Calculated properties

* barium iridium oxide Ba₇Ir₆O₁₉ [C2/m, monoclinic]: DFT (r2SCAN) shear elastic modulus 47.6 GPa, Young's modulus E 125 GPa, lateral contraction ratio ν 0.31, density ρ 8.65 g/cc, bulk modulus −V(∂P/∂V) 110 GPa, elastic anisotropy index Aᵁ 0.32
* ZrAu2Zn [Pmmn]: DFT (r2SCAN) shear elastic modulus 21.3 GPa, Young's modulus E 60.9 GPa, lateral contraction ratio ν 0.43, density ρ 12.9 g/cc, bulk modulus −V(∂P/∂V) 141 GPa, elastic anisotropy index Aᵁ 4.6
* copper magnesium aluminum selenide CuMg₂AlSe₄ [I4̄2m, tetragonal]: DFT (r2SCAN) shear elastic modulus 22 GPa, Young's modulus E 59 GPa
* strontium vanadium oxide SrV₃O₈ [C2/c, monoclinic]: r2SCAN+U shear elastic modulus 36 GPa, Young's modulus E 92 GPa
* strontium osmium hydride Sr₂OsH₆ [Fm3̄m, cubic]: DFT (r2SCAN) shear elastic modulus 34 GPa, Young's modulus E 85 GPa
* Heusler YCu₂In: DFT (r2SCAN) shear elastic modulus 42.1 GPa, Young's modulus E 110 GPa, lateral contraction ratio ν 0.31, density ρ 7.66 g/cc, bulk modulus −V(∂P/∂V) 94.4 GPa, elastic anisotropy index Aᵁ 0.13
* lanthanum cobalt aluminum carbide LaCo₂AlC [Cmcm, orthorhombic]: DFT (r2SCAN) shear elastic modulus 61.1 GPa, Young's modulus E 150 GPa, lateral contraction ratio ν 0.23, density ρ 6.48 g/cc, bulk modulus −V(∂P/∂V) 91.4 GPa, elastic anisotropy index Aᵁ 0.50
* Ti2AlN [P63/mmc]: DFT (r2SCAN) shear elastic modulus 130 GPa, Young's modulus E 311 GPa; vs observed: shear modulus = 120 GPa (speed of sound), Young's modulus = 286 GPa (MAX phase, hexagonal)
* Hf-Pt-Ga compound Hf₃Pt₁₂Ga [P4/mmm, tetragonal]: DFT (r2SCAN) shear elastic modulus 99.2 GPa, Young's modulus E 262 GPa, lateral contraction ratio ν 0.32, density ρ 19.3 g/cc, bulk modulus −V(∂P/∂V) 245 GPa, elastic anisotropy index Aᵁ 0.39
* praseodymium iridium germanide Pr₂Ir₃Ge₅ [Ibam, orthorhombic]: DFT (r2SCAN) shear elastic modulus 66 GPa, Young's modulus E 173 GPa
* hafnium sulfide Hf₂S [Pnnm, orthorhombic]: DFT (r2SCAN) shear elastic modulus 79 GPa, Young's modulus E 201 GPa
* yttrium silver silicide Y₂AgSi₃ [Imm2, orthorhombic]: DFT (r2SCAN) shear elastic modulus 56.1 GPa, Young's modulus E 142 GPa, lateral contraction ratio ν 0.26, density ρ 5.15 g/cc, bulk modulus −V(∂P/∂V) 98.2 GPa, elastic anisotropy index Aᵁ 0.39